perovskite CaSnO3 was studied in evGW0, where its computed bandgap equals 5.01 eV. In experiments on it, the optical gap is 4.44 eV (at an unstated temperature). Within DFT-HSE06, the cesium platinum chloride Cs2PtCl4 [#123] is found to have a computed bandgap of 3.61 eV. Within DFT-r2SCAN, ScZnAl2 intermetallic [#123] is found to have a computed bandgap of 0.00 eV. zincblende MgTe was studied in HSE06+D3, where its computed bandgap equals 3.49 eV. As measured, it has a band gap of 3.5 eV (quoted in the Experimental column of Table 1). Within DFT-PBEsol, SrRuTeO6 [#149] (-0.8% uniaxial strain along [0001]) (remark: doubtful: the gap is so narrow that the bands may be crossed or inverted) is found to have a computed bandgap of 0.02 eV. Na2ZnGe2S6 [Cc] (on the r2SCAN structure) was studied in r2SCAN0, where its computed bandgap equals 4.42 eV. Measurements on Na2ZnGe2S6 (Cc) find a band gap of 3.25 eV. Within DFT-HSE06, Eu2PdH6 [I4/mmm] is found to have a computed bandgap of 0.00 eV. Within DFT-r2SCAN, SrIr2SiGe [I4mm] is found to have a computed bandgap of 0.00 eV. Within DFT-HSE06, ZrSn(BO3)2 [#148] is found to have a computed bandgap of 4.59 eV. Within GW (G0W0 from r2SCAN), the zinc iridium sulfide ZnIr2S4 [#227] is found to have a computed bandgap of 1.83 eV. Zr2N2Te [Immm] was studied in r2SCANh, where its computed bandgap equals 1.18 eV. the indium tantalum oxide InTaO4 [#109] was studied in DFT-HSE06, where its computed bandgap equals 4.36 eV.